First-principles data

Q: What does r2SCAN+rVV10 give for monoclinic C6H7BrN2O3Pb (space group No. 14)?
A: The electron mass (along b) is 5.4 m_e and the electron mass (along a) is 41 m_e.

Task: estimate the r²SCAN result for tetragonal TbRh2B2C (space group No. 139).
Answer: interband ε2 (0.5 eV) 22, interband ε2 (0.75 eV) 26, interband ε2 (1 eV) 25, interband ε2 (1.25 eV) 22, interband ε2 (1.5 eV) 19 and interband ε2 (2 eV) 17

Q: What does r2SCAN+U give for monoclinic Ba3Co2RuO9 (space group No. 8) (evaluated at temperature T = 600 K)?
A: The median free path (heat carriers) is 11 nm, the median speed (heat carriers) is 2.7 km/s and the median lifetime (heat carriers) is 4.6 ps.

Task: estimate the r²SCAN result for β-iron monoboride (evaluated at temperature T = 300 K) (remark: metallic, and in good metals electrons carry most of the heat; the lattice part leaves out scattering by electrons, so may be too high).
Answer: lattice thermal conductivity 40 W/(m K), isotopically pure lattice thermal conductivity 41 W/(m K), lattice thermal conductivity in 100 nm grains 22 W/(m K), lattice thermal diffusivity 11 mm²/s, isochoric heat capacity 3.67 MJ/(m³ K) and heat capacity weighted anharmonic linewidth percent of frequency 0.68
As measured, it has a thermal conductivity of 12 W/(m K) (293 K).

Task: estimate the r²SCAN result for α-dysprosium (remark: 4f moments left out).
Answer: log moment slope with log volume 0.54 and hydrostatic bulk modulus 41.6 GPa
In the lab, Dy (P63/mmc) shows a bulk modulus of 40.5 GPa (CRC handbook value).

Q: What does GGA-PBEsol give for a Vac_Cu^{0} center in cubic CaCu4In (space group No. 216) (24-atom simulation cell, with respect to the elemental phases)?
A: The formation energy is 1.11 eV.

Q: What does r²SCAN give for tetragonal RuRh2In4 (space group No. 139)?
A: The colour CIELAB (L*) is 79, the colour CIELAB (a*) is 0.00, the colour CIELAB (b*) is 9 and the colour CIELAB (C*) is 9.

Task: estimate the r2SCAN+rVV10 result for rhombohedral ScInSb2S6 (space group No. 160) (under biaxial strain of -1.5% in the (0001) plane).
Answer: strain normal to the (0001) plane 1.201 %

Task: estimate the PET-OMat-S (machine-learned potential) result for tetragonal MgYScPt2 (space group No. 119) (+1.5% biaxial strain in (001), no Poisson relaxation).
Answer: lowest optical phonon at the zone centre (negative if imaginary) 49.45 cm⁻¹

Q: What does r²SCAN give for tetragonal La2TiAu3Ge4 (space group No. 115)?
A: The mean spins with what they induce (Ti) is 1.12 μB.

Q: What does r²SCAN give for tetragonal Pd9SnBi2 (space group No. 123)?
A: The nearest neighbours (Pd–Pd) is 2.81 Å, the nearest neighbours (Pd–Sn) is 2.81 Å and the nearest neighbours (Pd–Bi) is 2.88 Å.

Task: estimate the MACE-MPA-0 (machine-learned potential) result for Nb4B2PtSe (space group P-6m2).
Answer: shear modulus (Hill average) 60.84 GPa, Young's modulus (Hill average) 159.1 GPa, elastic constant C11 205.8 GPa, elastic constant C12 69.92 GPa, elastic constant C13 116.8 GPa and elastic constant C33 247.8 GPa

Task: estimate the r²SCAN result for tetragonal Fe2Co5Ni5 (space group No. 123).
Answer: density 8.95 g/cm³, energy above competing phases 25 meV/atom, cohesive energy 4.75 eV/atom and states at Fermi level 0.64 per eV per atom

Task: estimate the WC result for cubic Au7Si (space group No. 225).
Answer: density of states within about 0.2 eV of the Fermi level 0.293 states/eV per atom

Task: estimate the N12 result for tetragonal PdIn3Zn4 (space group No. 123).
Answer: density of states within about 0.2 eV of the Fermi level 0.335 states/eV per atom

Q: What does LDA give for tetragonal Pd3NiAu2 (space group No. 123)?
A: The density of states within about 0.2 eV of the Fermi level is 0.999 states/eV per atom, the spin polarisation near the Fermi level is -50.36 % and the largest spin moment on one atom is 0.825 μB.

Q: What does r2SCAN+rVV10 shifted to the HSE06 gap give for orthorhombic Cs2AgCl2F2 (space group No. 64)?
A: The calculated onset above band gap is 0.82 eV, the onset of direct absorption at 10 per μm is 2.89 eV, the direct absorption at 589 nm is 0.00 per μm and the efficiency of an ideal solar cell 0.5 μm thick by direct absorption is 4.1 %.

Task: estimate the optB86b-vdW result for Mn2FeAl3 (space group P4/mmm) (remark: doubtful: it includes the strain energy of another functional's geometry).
Answer: formation energy -0.28 eV per atom

Task: estimate the MS-PBEl result for a Vac_Se^{0} center (site 3 of 4) in a sheet of Ta3WSe8 (36-atom simulation cell, with respect to the elemental phases) (remark: doubtful: it includes the strain energy of another functional's geometry).
Answer: formation energy 2.78 eV

Q: What does r2SCAN+rVV10 give for orthorhombic CsPbInSe3 (space group No. 63)?
A: The electrons per atom (filled shells, Cs 5p) is 6.0, the band centre from the valence band top (filled shells, Cs 5p) is -8.52 eV, the electrons per atom (filled shells, Pb 6s) is 1.9, the band centre from the valence band top (filled shells, Pb 6s) is -6.92 eV, the electrons per atom (filled shells, Pb 6p) is 1.6 and the electrons per atom (filled shells, In 5s) is 1.0.

Q: What does r²SCAN give for hexagonal tellurium trioxide (TeO3) (space group No. 182)?
A: The electron Frohlich coupling is 0.855, the electron polaron binding is 62 meV, the electron polaron mass is 0.28 m_e and the mean longitudinal polar phonon is 72 meV.

Task: estimate the GGA-PBEsol result for tetragonal Au2CuAl (space group No. 123).
Answer: lowest optical phonon at the zone centre (negative if imaginary) 28.49 cm⁻¹

Task: estimate the r2SCAN+rVV10 result for P-421m BaS3(100) on Pm-3m Mg3NF3(100).
Answer: work of separation 0.42 J/m², shortest distance across 2.57 Å and interface dipole 0.24 eV

Task: estimate the r²SCAN result for Ca4TiTa3N8 (space group R-3m).
Answer: unscreened plasma energy of free electrons 4.79 eV, least unscreened plasma energy over polarisations 3.95 eV, lowest plasmon 1.71 eV, width of clear window above plasmon 0.00 eV, sunlight absorbed by an opaque piece 56 % and daylight through a 10 nm film 65 %

Task: estimate the r2SCAN+U result for orthorhombic iron(III) tantalate (FeTaO4) (space group No. 35).
Answer: other spins edge below the valence band top 0.05 eV and other spins edge above the conduction band bottom 0.29 eV

Task: estimate the r²SCAN result for orthorhombic Pd8Bi4S (space group No. 25).
Answer: states at the Fermi level 0.50 per eV per atom

Q: What does r2SCAN+rVV10 give for monoclinic MnSb4 (space group No. 12)?
A: The volume is 28.5 Å³ per atom.

Q: What does r²SCAN give for tetragonal NbCoAl2 (space group No. 123)?
A: The bulk modulus is 162 GPa.

Q: What does r²SCAN give for Sc2Pd11AuIn2 (space group I4/mmm) (remark: doubtful: it includes the strain energy of another functional's geometry)?
A: The formation energy is -0.69 eV per atom.

Task: estimate the r2SCAN with HSE06 band edges result for CoAl on Ge(001) (remark: this method failed its lab check).
Answer: electron barrier 0.66 eV and hole barrier 0.00 eV

Task: estimate the r2SCAN+rVV10 result for triclinic K3Nd(C2O4)3·3H2O (space group No. 2).
Answer: elastic constant (C44) 15.2 GPa, elastic constant (C55) 16.6 GPa, elastic constant (C66) 20.2 GPa, elastic constant (C14) 4.3 GPa, elastic constant (C15) 6.8 GPa and elastic constant (C16) -1.2 GPa

Task: estimate the r2SCAN+rVV10 result for tetragonal Ba4In2Te2S5 (space group No. 127).
Answer: bulk over shear modulus 1.79, longitudinal sound speed 3.63 km/s, transverse sound speed 2.06 km/s, mean sound speed 2.29 km/s, Debye temperature 220 K and minimum lattice thermal conductivity 0.45 W/(m K)